According to r²SCANh, ilmenite-type TiSnO3 [R-3] has a formation energy of -2.56 eV per atom. At the LDA level, CrFe3 [R-3m] (remark: doubtful: it includes the strain energy of another functional's geometry) shows a formation energy of 0.06 eV per atom. At the SCAN level, Ti6CoNi [P-6m2] (remark: doubtful: it includes the strain energy of another functional's geometry) shows a formation energy of 0.03 eV per atom. At the r²SCAN level, Ta5Ni [C2/m] shows a formation energy of -0.02 eV per atom. According to r²SCAN+rVV10, CsBiMgBr6 [P312] has a formation energy of -1.39 eV per atom. At the r²SCAN+rVV10 level, Bi2InS4I [C2/m] shows a formation energy of -0.56 eV per atom. At the r²SCAN+U level, Mg4NiO5 [P63/mmc] shows a formation energy of -2.65 eV per atom. According to HSE, Ti5VRhNi [Pmm2] has a formation energy of -0.29 eV per atom. At the r²SCAN+U level, K2PbNiO4 [C2] shows a formation energy of -1.32 eV per atom. According to vdW-DF3-opt1, SrSi2 [Pnma] (remark: doubtful: it includes the strain energy of another functional's geometry) has a formation energy of -0.37 eV per atom. Measurements on SrSi2 (I41/amd) find a formation enthalpy of -120.9 kJ/mol (298 K, Knudsen effusion mass spectrometry and weight loss). According to r²SCAN+rVV10, Rb3U3ZrS8 [R-3m] has a formation energy of -1.78 eV per atom. According to r²SCAN+U, Li6PuO6 [R-3m] has a formation energy of -2.35 eV per atom.